First-principles data

Within PET-MAD-S 1.6 (machine-learned potential), B4PAs2Sb (space group Pmm2) is found to have an incompressibility of 134 GPa.

Within r2SCAN, the (110) facet of Ca$_{2}$PdO$_{4}$ (space group No. 55) (Ca termination above O and O, from the bulk band edges) is found to have a surface EA of 2.54 eV.

W$_{6}$Ag (space group No. 148) was studied in EAM (force field), where its incompressibility equals 246 GPa.

Within TM, Ru3GeSi2 (space group P4/mmm) is found to have an average DOS within approximately ±0.2 eV of the Fermi level of 0.140 states/eV per atom.

Within r2SCAN, NiRh$_{9}$Pt$_{2}$ (space group No. 123) is found to have an enthalpy of formation of 0.00 eV per atom.

Within r2SCAN, BaAu$_{2}$Ga$_{5}$ (space group No. 71) is found to have an ε$_{2}$^inter(0.5 eV) of 66, an ε$_{2}$^inter(0.75 eV) of 60, an ε$_{2}$^inter(1 eV) of 49, an ε$_{2}$^inter(1.25 eV) of 37, an ε$_{2}$^inter(1.5 eV) of 34 and an ε$_{2}$^inter(2 eV) of 26.

Tl$_{2}$MnGeF$_{6}$ (space group No. 225) was studied in r2SCAN+U, where its NN Mn–F separation equals 2.11 Å, its NN Ge–F separation equals 2.22 Å and its NN Tl–F separation equals 3.07 Å.

Within HSE06, WO$_{3}$ (space group No. 113) is found to have a calculated smallest direct band-gap energy E$_{g}$,dir of 3.37 eV, a calculated band gap including spin-orbit coupling of 3.21 eV and a calculated direct band gap with SOC of 3.31 eV. When WO3 (P21/c) is measured, the smallest direct gap is 3.5 eV (direct optical gap, photoelectrochemical) and the band gap is 2.7 eV.

Within r2SCAN, PbGaSbO6 (space group P-31c) is found to have an effective mass of electrons in the (001) plane of 0.16 m0 and an electron effective mass along c of 0.12 m0.

PrNiIn$_{4}$ (space group No. 63) was studied in r2SCAN, where its ⟨V$_{Bader}$⟩(Pr) equals 22.9 Å³, its ⟨V$_{Bader}$⟩(Ni) equals 16.5 Å³ and its ⟨V$_{Bader}$⟩(In) equals 24.1 Å³.

Within r2SCAN, Ca$_{2}$Mg$_{3}$Ga$_{2}$ (space group No. 12) is found to have an ε$_{2}$^inter(0.5 eV) of 68, an ε$_{2}$^inter(0.75 eV) of 41, an ε$_{2}$^inter(1 eV) of 39, an ε$_{2}$^inter(1.25 eV) of 31, an ε$_{2}$^inter(1.5 eV) of 26 and an ε$_{2}$^inter(2 eV) of 15.

BaCaSi (space group No. 129) was studied in optB86b-vdW, where its magnetization M equals 0.00 μB per atom.

pyrochlore Dy$_{2}$V$_{2}$O$_{7}$ was studied in r2SCAN+U (remark: 4f levels left out), where its energy above the hull (EAH) equals 46 meV atom⁻¹, its ρ$_{calc}$ equals 7.17 g/cc and its net magnetic moment excluding 4f moments equals 2 μB per formula unit.

NaCuMn$_{4}$Te$_{6}$ (space group No. 8) (wavelength: 633, thickness: 10) was studied in r2SCAN, where its colour coordinate b* equals -8, its chroma in the L*a*b* color space equals 10, its solar absorptance α$_{s}$ (flat surface) equals 75 %, its light transmittance τ$_{v}$ of a layer of thickness 10 nm under daylight illumination equals 79 %, its width of the hyperbolic energy window equals 0.00 eV and its polarization-dependent reflectance difference (633 nm) equals 2 points.

LaY2O3(OH)Se (space group R-3m) was studied in G0W0 with spin-orbit coupling, where its calculated VBM–CBM gap equals 4.14 eV.

Within HSE06, a sodium-for-strontium substitution (8-fold site) in beta-Sr$_{2}$SiO$_{4}$ (1 in every 8 substituted) is found to have a calculated largest energy gap near the Fermi level of 4.166 eV, a calculated HOMO-LUMO gap of 1.755 eV, a net spin magnetization integrated over the cell of 1 Bohr magnetons and a largest local spin magnetic moment μ$_{spin}$ of 0.389 Bohr magnetons.

Ni6ZnAl8 (space group R-3) was studied in r2SCAN, where its real part of the dielectric constant at a wavelength of 633 nm equals 1.3 and its ε$_{2}$ at 633 nm equals 14.

AgZn$_{2}$GaO$_{4}$ (space group No. 121) was studied in HSE06 + SOC, where its intrinsic S at 900 K equals -778 μV K⁻¹.

Within r2SCAN+rVV10 with HSE06 band edges, a nitrogen-for-phosphorus substitution in NaP$_{15}$ (space group No. 2) (2i site, fractional coordinates 0.11, 0.91, 0.35, growth regime where this defect forms most readily) is found to have a formation energy at the VBM for charge state 0 of 0.95 eV.

A fluorine-on-sulfur antisite defect in SrCuSF (space group No. 129) was studied in r2SCAN with HSE06 band edges, where its E(+/-) - E$_{VBM}$ equals 1.40 eV and its E$_{CBM}$ - E(+/-) equals 1.48 eV.

Within r2SCAN, BaGe (space group No. 63) is found to have an avg. imaginary dielectric constant from band-to-band transitions (800–2500 nm) of 11.4, a ⟨σ$_{abs}$⟩/V over the 700–1350 nm band for a small sphere in H₂O of 5.0 μm² per μm³ and a ⟨σ$_{abs}$⟩/V over the 400–700 nm band for a small sphere in H₂O of 11.3 μm² per μm³.

A neutral titanium vacancy (next to 2 C and 4 N) in Ti$_{4}$CrCN$_{4}$ (space group No. 12) (30-atom cell, chemical potentials of the pure elements) was studied in MACE-MPA-0 (machine-learned potential) (remark: not the ground state), where its E$_{f}$ equals 4.52 eV.

Within r2SCAN, La$_{2}$Ag$_{4}$Zn$_{3}$In (space group No. 115) is found to have a real part of the dielectric constant at a wavelength of 633 nm of -8.7 and an ε$_{2}$ at 633 nm of 12.

Within r2SCAN with HSE06 band edges, a nitrogen-for-oxygen substitution in sillimanite (Al$_{2}$SiO$_{5}$) (space group No. 62) (8d site (0.22, 0.01, 0.87), growth conditions most favorable to the defect) (remark: further charges may be stable) is found to have a formation energy at the VBM for charge state 0 of 2.27 eV and a formation energy at the VBM for charge state -1 of 5.35 eV.

a copper (111) (Fm$\bar{3}$m)/boron nitride (0001) (P6$_{3}$/mmc) stack was studied in r2SCAN+rVV10, where its shortest distance across the interface equals 3.06 Å and its interfacial dipole equals 1.25 eV.

amorphous As31Ge28Se25Te16 was studied in r2SCAN+rVV10 (remark: a learned potential made the glass), where its high-frequency dielectric constant ε$_{∞}$ equals 11.3 and its static dielectric constant (electronic + ionic) equals 16.3.

Within r2SCAN, quasi-harmonic to first order, NbBO$_{4}$ (space group No. 141) is found to have an α$_{V}$/3 at room temperature (r2SCAN) of 3.3 ppm/°C, a mean linear CTE (300–1000 K, r2SCAN) of 4.9 ppm/°C, a Grüneisen γ (300 K, r²SCAN) of 0.94 and a (∂P/∂T)_V at room temperature (r2SCAN) of 2.63 MPa/K.

Within r2SCAN, a defect pair of a strontium-for-hafnium substitution and a barium-for-hafnium substitution in monoclinic HfO$_{2}$ (space group No. 14) (remark: the host may rearrange around Ba_Hf–Sr_Hf(0)) is found to have a metastable E(0/-) - E$_{VBM}$ of 1.03 eV.

Within MACE-MPA-0 (machine-learned potential), CuScO$_{2}$ (space group No. 43) is found to have a volume per atom of 16.4 A^3/atom. In experiments on CuScO2 (P63/mmc), the volume is 12.79 Å³/atom (300 K, diffraction).

A 2D sheet of W$_{2}$SnS$_{5}$Te (space group No. 8) (thickness of 2 layers) was studied in HISS, where its calculated VBM–CBM gap equals 0.78 eV.

Within r2SCAN, rhombohedral SmOF (remark: 4f levels left out) is found to have an energy above the hull (EAH) of 0.0 meV atom⁻¹ and a ρ$_{calc}$ of 7.23 g/cc. Experiment gives SmOF (phase not stated) a density of 7.17 g/cm³.

Ba$_{2}$PdZn$_{3}$ (space group No. 69) was studied in r2SCAN, where its NN Pd–Zn separation equals 2.58 Å, its NN Ba–Pd separation equals 3.41 Å and its NN Ba–Zn separation equals 3.45 Å.